CuPd₅Ti₂ [I4/mmm] was studied in WC, where its DOS near EF (about ±0.4 eV) equals 1.120 states/eV per atom, its spin polarization near the Fermi level equals 28.62 % and its maximum local spin moment equals 0.371 μB.
Se₃SiSn [Cc] was studied in rev-vdW-DF2, where its formation enthalpy equals -0.38 eV per atom.
the interface between Pt(111) and ruthenium diboride-type OsB₂(110) was studied in r2SCAN+rVV10, where its interfacial distance equals 1.75 Å.
In the lab, Se2Ta (R3m) shows a band gap of 0 eV (a metal, no gap). Within HSE06+D3(BJ), 3R-Se₂Ta is found to have a computed band-gap energy of 0.00 eV.